Computed values

We ran r2SCAN+rVV10 with HSE06 band edges on Cu$_2$O(110) [Pn$\bar{3}$m]/PbSe(110) [Fm$\bar{3}$m] and found that its valence band offset E$_v$(Cu$_2$O) − E$_v$(PbSe) is -0.19 eV.
In experiments on BaPt4Ge12 (Im-3), the band gap is 0 eV (a metal, no gap). We ran DFT-r2SCAN on skutterudite BaPt$_4$Ge$_{12}$ and found that its theoretical E$_g$ (with SOC) is 0.00 eV.
When orthorhombic Mg$_3$Co$_2$O$_7$ (space group Cmc2$_1$, orthorhombic) is calculated with r2SCAN+U shifted to the HSE06 gap, the long-wavelength refractive index is 2.77, the ε$_{inf}$ is 7.68, the refractive index n (λ = 589 nm) is 3.60, the optical birefringence (λ → ∞) is 0.064, the Δn at 589 nm is 0.367 and the direct optical absorption onset E$_{onset}$ at 1 μm⁻¹ is 1.80 eV.
When orthorhombic Ti$_5$Cu (space group Cmmm, orthorhombic) is calculated with DFT-PBEsol, the DOS within ~0.2 eV of E$_F$ is 1.492 states/eV per atom, the Voigt–Reuss–Hill shear modulus is 32.09 GPa, the Young's modulus E in the Hill approximation is 88.51 GPa, the ν (Hill average) is 0.379, the isotropic aggregate V$_P$ is 5.543 km/s and the polycrystalline shear wave velocity is 2.447 km/s.
We ran r2SCAN+rVV10 on InB3N2P2 (space group Pmm2) (+1.5% biaxial strain in the (010) plane) and found that its volume is 14.5 Å3/atom.
We ran r2SCAN+rVV10 on monoclinic MgZn$_2$Cl$_6$ (space group C2/m, monoclinic) (-0.75% biaxial strain in the (001) plane) (remark: doubtful) and found that its direction-averaged hole mass m$_h$ (harmonic mean) is 1.143 m_0.
We ran r2SCAN+U on orthorhombic NiScAlO$_4$ (space group Imma, orthorhombic) and found that its shear modulus G is 97.5 GPa, its modulus of elasticity is 252 GPa, its Poisson's ratio (μ) is 0.29, its volumetric mass density is 4.43 g/cc, its hydrostatic bulk modulus is 201 GPa and its elastic anisotropy index Aᵁ is 0.08.
When a Cr$_2$AlC(0001) [P6$_3$/mmc] contact on HfO$_2$(111) [Fm$\bar{3}$m] is calculated with r2SCAN+rVV10 with HSE06 band edges (remark: this method failed a lab check: a barrier's change between two metals on one substrate), the Schottky barrier height for electrons is 1.64 eV and the Schottky barrier height for holes is 3.79 eV.
When tetragonal C$_{16}$H$_{20}$Fe$_4$MoN$_4$O$_{20}$ (space group I$\bar{4}$2m, tetragonal) is calculated with r2SCAN+rVV10, the formation energy per atom is -0.81 eV per atom.
We ran DFT-r2SCAN on Ti4V9Al11 (space group Cmmm) and found that its ⟨q$_{Bader}$⟩(Ti) is 0.69 e, its ⟨q$_{Bader}$⟩(V) is 0.19 e and its ⟨q$_{Bader}$⟩(Al) is -0.41 e.
When Si vacancy in zinc-blende GeSi (space group F-43m) (in the growth that favours it most) is calculated with r2SCAN with HSE06 band edges, the defect formation energy at the valence band maximum (q = -1) is 3.48 eV, the defect formation energy at the valence band maximum (q = -2) is 4.07 eV, the defect formation energy at the valence band maximum (q = -3) is 5.30 eV and the defect formation energy at the valence band maximum (q = -4) is 7.18 eV.
We ran DFT-r2SCAN on cubic Er$_3$Pd$_{20}$P$_6$ (space group Fm$\bar{3}$m, cubic) and found that its Er 5d PDOS per atom integrated over occupied states is 1.9, its band center ε_5d − E$_F$ of occupied Er states is -3.30 eV, its Pd 4d PDOS per atom integrated over occupied states is 9.2, its band center ε_4d − E$_F$ of occupied Pd states is -3.54 eV, its P 3p PDOS per atom integrated over occupied states is 3.5 and its band center ε_3p − E$_F$ of occupied P states is -5.59 eV.
We ran DFT-PBEsol on tetragonal CoCu$_3$Al (space group I4mm, tetragonal) and found that its DOS within ~0.2 eV of E$_F$ is 0.757 states/eV per atom, its spin polarisation in the vicinity of the Fermi level is -56.01 % and its maximum local spin moment is 1.311 Bohr magnetons.
We ran r2SCAN+U, scaled to measurement on monoclinic KAg$_3$Zn$_2$Cl$_8$ (space group P2$_1$/m, monoclinic) and found that its r²SCAN+U emission energy E$_{em}$ of Mn²⁺ is 2.32 eV.
We ran DFT-HSE06 on orthorhombic Zr$_3$SiSe (space group Cmcm, orthorhombic) and found that its minimum optical phonon frequency ω$_{min}$ at the Γ point (imaginary modes negative) is 81.44 cm^-1.
We ran r2SCAN+U on orthorhombic Y$_2$FeSbO$_7$ (space group Imma, orthorhombic) and found that its effective mass of electrons along the crystallographic c axis is 4.4 m_0, its m$_e$* along b is 4.5 m_0 and its electron effective mass along a is 6.3 m_0.